Calculations on V3Ag (Pm-3n) with PBEsol yield a bulk modulus K of 188 GPa.
Calculations on 413 MAX phase AlTi4N3(0001)/perovskite YScO3(100) with r2SCAN+rVV10 with HSE06 band edges (remark: this method failed a lab check: a barrier's change between two metals on one substrate) yield an E_c − E_F at the interface of 1.68 eV and an E_F − E_v at the interface of 4.63 eV.
Calculations on Y5Pt2Bi (I4/mcm) with r2SCAN yield a density of states at the Fermi level with spin-orbit coupling of 0.82 per eV per atom.
Calculations on tetragonal V5WRu4 (P4/mmm) with r2SCAN yield a formation energy per atom of -0.28 eV atom⁻¹.
Calculations on Ca3WO6 (P21/c) (compare: structure) with PBEsol yield a V_0 (PBEsol) of 12.68 Å³ per atom and an E_f (PBEsol) of -2.893 eV atom⁻¹. In the lab, Ca3WO6 (P21/c) shows a volume of 12.91 Å³/atom (diffraction) and a formation enthalpy of -2930.5 kJ/mol (298 K).
With r2SCAN, we obtain for Y2TiPt4Ge3 (P-4m2) a (ρλ)_max (worst transport axis) of 26.8 ×10⁻¹⁶ Ω m² and a transport spin polarization of 5 %.
With r2SCAN+rVV10, we obtain for monoclinic K2NdAcTe4 (P2/m) (remark: 4f levels left out) a convex hull distance ΔE_hull of 7 meV per atom, a mass density of 5.13 g/cm³ and a formation enthalpy with spin-orbit coupling of -1.692 eV atom⁻¹.
With BEEF-vdW, we obtain for triclinic C34H44 (P-1) a calculated band gap of 1.57 eV.
With r2SCAN+rVV10, we obtain for GaTiSbO6 (Pbcn) a mass density of 5.94 g/cm³, an E_compound − E_competing phases of 10 meV per atom and an E_coh per atom of 5.46 eV atom⁻¹.
With r2SCAN+rVV10 shifted to the HSE06 gap, we obtain for triclinic C12H22CdCl2N4S2 (P-1) a principal refractive index at 589 nm (axis inclined 5° to c) of 1.65, an index of refraction at 32° to the b-axis for a wavelength of 589 nm of 1.67 and a refractive index at 589 nm in a direction 28° from the a axis of 1.92.
Calculations on tetragonal ZrTiZnIn (P4mm) with HISS yield an electronic DOS in a window of about ±0.2 eV centered on the Fermi energy of 0.747 states/eV per atom and a ⟨v_F⟩ of 3.335 10⁵ m/s.
With r2SCAN+rVV10, we obtain for trigonal La4S2Br3 (P-3m1) an interband ε_2 at 3 eV of 3.2 and an interband ε_2 at 5 eV of 1.4.
With r2SCAN, we obtain for HfSi on β-Ga2O3(100) an interfacial energy per unit area (γ_int) of -0.77 J m⁻².
Calculations on Cs3Rb4AgF8 (C2/m) with r2SCAN yield a main component V_zz of the EFG tensor at Ag of 11.9 ×10²¹ V/m² and an Ag-site field-gradient asymmetry parameter of 0.10.
Calculations on AcNiO2 (P4/mmm) with r2SCAN yield a max. atomic moment of 0.98 μ_B, a μ_0M of 0.00 T, an absolute spin polarisation at the Fermi level of 0.00 % and a ferromagnetic stabilization energy relative to the lowest competing magnetic order of -79 meV per magnetic atom.
With r2SCAN, we obtain for cubic Zr6Zn6N (Fd-3m) an average Bader charge of Zr of 0.99 e, an average Bader charge of Zn of -0.68 e and an average Bader charge of N of -1.90 e.
Calculations on orthorhombic Mg3Se2S (Immm) with r2SCAN (remark: without LO-TO splitting) yield an ω_max(Γ) of 260 cm^-1.
With r2SCAN, we obtain for VMo2B2 (Cmmm) a ħω_p of 4.95 eV, an rms band velocity at the Fermi level of 4.97 ×10⁵ m/s, a ρ_0 × λ of 10.6 ×10⁻¹⁶ Ω m², a minimum unscreened plasma frequency of 4.16 eV, a maximum plasma energy ħω_p of 5.33 eV and a ρλ along the most favorable axis of 9.16 ×10⁻¹⁶ Ω m².
Calculations on KCdAsCl6 (P312) with r2SCAN+rVV10 yield a convex hull distance ΔE_hull of 65 meV per atom, an E_coh per atom of 2.81 eV atom⁻¹ and a mass density of 2.87 g/cm³.
Calculations on monoclinic Cs2Ag(CO3)2 (C2/m) with r2SCAN yield a formation energy per atom of -1.50 eV atom⁻¹.
With r2SCAN+rVV10, we obtain for orthorhombic Sr2AuAs (Amm2) an interband ε_2 at 3 eV of 11 and an interband ε_2 at 5 eV of 6.1.
With r2SCAN+rVV10, we obtain for monoclinic KGa2PaBr8 (P2/m) an average Bader charge of K of 0.85 e, an average Bader charge of Ga of 0.69 e, an average Bader charge of Pa of 2.42 e and an average Bader charge of Br of -0.58 e.
Calculations on tetragonal WO3(001) on rock-salt NdN(100) with r2SCAN+rVV10 yield a separation work of 0.802 J m⁻², a shortest film–substrate distance of 2.58 Å and an interface dipole Δ of 2.78 eV.
With r2SCAN, we obtain for rhombohedral TlPr(SeO4)2 (R-3) an effective mass of conduction electrons within the a–b plane of 1.2 m0 and an electron effective mass along the c axis of 1.7 m0.
With r2SCAN, we obtain for hexagonal Nb4InC2Sb (P-6m2) a bulk modulus K of 172 GPa.
Calculations on monoclinic CaAl2SiO6 (Cc) with r2SCAN yield a maximum Pockels coefficient r_max of 1.58 pm/V, a largest EO figure of merit n³r of 8.12 pm/V and a maximum electro-optic figure of merit n³r/ε (ε along the field) of 0.95 pm/V.
With r2SCAN, we obtain for monoclinic La2RhGa2 (C2/m) an unscreened plasma energy of the conduction electrons of 2.88 eV, a lowest principal unscreened plasma frequency of 2.01 eV, a lowest plasmon energy of 12.40 eV, a localised surface plasmon Q factor (−ε_1/ε_2) for 633 nm light of 0.31, a percentage of solar radiation absorbed by an opaque slab of 43 % and a luminous transmittance T_lum for a 10 nm thin film of 33 %.
Calculations on MnZrS4 (P2/m) with r2SCAN+rVV10 yield a calculated band gap of 0.48 eV.
Calculations on tetragonal HfCo4Zn8 (I4/mmm) with r2SCAN with spin–orbit coupling yield an orbital moment per Co atom (M ∥ c) of 0.073 μ_B and a Co orbital moment for magnetization along the a axis of 0.072 μ_B.
Calculations on CsVP2S7 (C2) with r2SCAN with spin–orbit coupling yield an orbital magnetic moment of vanadium with spins along the b axis of -0.028 μ_B.
Calculations on orthorhombic FeNi3 (Imm2) with r2SCAN yield a formation energy per atom of -0.03 eV atom⁻¹.
With r2SCAN with HSE06 band edges, we obtain for Cr3Ge/InAlAs2(001) (remark: this method failed its lab check) an E_c − E_F at the interface of 0.43 eV and an E_F − E_v at the interface of 0.93 eV.